| crystal | space group | case | method | remark | highest-frequency Γ mode without LO–TO splitting [cm-1] | lab value |
|---|---|---|---|---|---|---|
| intermetallic Pt3Cu2 | R-3m, No. 166 | - | PBEsol | without LO-TO splitting | 248 | - |
| intermetallic SrCaCdGa | F-43m, No. 216 | - | PBEsol | without LO-TO splitting | 156 | - |
| intermetallic Ir3PtCu2Al10 | Amm2, No. 38 | - | PET-MAD-S 1.6 (machine-learned potential) | without LO-TO splitting | 395 | - |
| barium silicide (BaSi2) | P6/mmm, No. 191 | -3% biaxial strain in the (11-20) plane | r²SCAN | doubtful: the k-mesh, or the interpolation on it, may be too coarse; without LO-TO splitting | 442 | BaSi2 (orthorhombic, Pnma): highest zone-centre phonon 486 cm⁻¹ (film, Raman microscopy) |
| HfTi3Si2C6 | P3m1, No. 156 | +1.5% biaxial strain in the (0001) plane, other dimensions held | r²SCAN | without LO-TO splitting | 794 | - |
| intermetallic ZrZn6 | Fm-3m, No. 225 | - | PBEsol | without LO-TO splitting | 241 | - |
| tungsten ruthenium germanide (WRu2Ge) | P4/mmm, No. 123 | - | PET-OMat-S (machine-learned potential) | without LO-TO splitting | 222 | - |
| PdNiGe | P4/nmm | +1.5% biaxial strain in the (110) plane, other dimensions held | PBEsol | without LO-TO splitting | 287 | - |
| Pb2Mn2S3Te | Pm, No. 6 | - | HSE06 | not the ground state; without LO-TO splitting | 316 | - |
| Cs2InI5 | P4/mmm | - | PBEsol | without LO-TO splitting | 149 | - |
| K3SbSeS3 | R3c, No. 161 | - | r2SCAN+rVV10 | without LO-TO splitting | 370 | - |
| intermetallic CuZnIn | F-43m, No. 216 | - | PBEsol | without LO-TO splitting | 187 | - |
| carbon dioxide-III | - | - | rVV10 | without LO-TO splitting | 2294 | CO2 (alpha-CO2 (cubic), Pa-3): highest zone-centre phonon 2344 cm⁻¹ (film, 65 K, infrared transmission spectroscopy) |
| calcium diamide (Ca(NH2)2) | P21/c, No. 14 | - | r²SCAN | without LO-TO splitting | 3488 | - |
| Ga2Al2PAs3 | Fmm2 | +1.5% biaxial strain in the (001) plane | r2SCAN+D4 | without LO-TO splitting | 414 | - |
| intermetallic TiAuZnAl | F-43m, No. 216 | - | PBEsol | without LO-TO splitting | 231 | - |
| CdNiC2O6 | R-3, No. 148 | +2% biaxial strain in the (0001) plane | HSE06 | without LO-TO splitting | 1444 | - |
| gallium aluminum nitride (GaAlN2) | P-4m2, No. 115 | at 5 GPa | r²SCAN | without LO-TO splitting | 812 | - |
| full-Heusler TaFe2Al | - | +1.6% biaxial strain in the (110) plane | PBEsol | without LO-TO splitting | 348 | - |
| tantalum monophosphide (TaP) | I41md, No. 109 | -3.6% uniaxial strain along [001] | optB88-vdW | without LO-TO splitting | 416 | unstrained TaP (I41md): highest zone-centre phonon 411 cm⁻¹ (single crystal, Raman at room temperature) |
| Hg2O(NO3) | P21/c, No. 14 | - | r2SCAN+rVV10 | without LO-TO splitting | 1393 | - |
| intermetallic Ca6PtAg | Amm2, No. 38 | - | PET-OMAD-S (machine-learned potential) | without LO-TO splitting | 195 | - |
| Na2MgPbSe4 | I-4 | at 1 GPa | PBEsol | doubtful: it relaxed to a cell whose proportions differ from the given one's by over 8%; without LO-TO splitting | 320 | - |
| hafnium gallium carbide (Hf3GaC2) | P63/mmc, No. 194 | - | r²SCAN | without LO-TO splitting | 624 | - |
| cadmium hafnium oxide (Cd2HfO4) | C2/m, No. 12 | +2.25% biaxial strain in the (001) plane, other dimensions held | PBEsol | without LO-TO splitting | 648 | - |
| hafnium zirconium oxide (HfZr3O8) | C222, No. 21 | - | r²SCAN | without LO-TO splitting | 796 | - |
| yttrium iron carbide (Y2FeC2) | C2/m, No. 12 | - | PET-OMat-S (machine-learned potential) | without LO-TO splitting | 669 | - |
| Ca2CdNSb | P4/mmm, No. 123 | on the lattice of Ca2ZnNSb | HSE12 | without LO-TO splitting | 794 | - |
| lithium ruthenium fluoride (LiRuF6) | R-3, No. 148 | - | PBEsol | without LO-TO splitting | 654 | - |
| intermetallic Fe3CoPd2 | C2/m, No. 12 | - | PBEsol | without LO-TO splitting | 271 | - |
| Y2GeSe4 | Fd-3m, No. 227 | - | r2SCAN+rVV10 | without LO-TO splitting | 228 | - |
| titanium nitride bromide (TiNBr) | R-3m, No. 166 | - | optB88-vdW | without LO-TO splitting | 616 | - |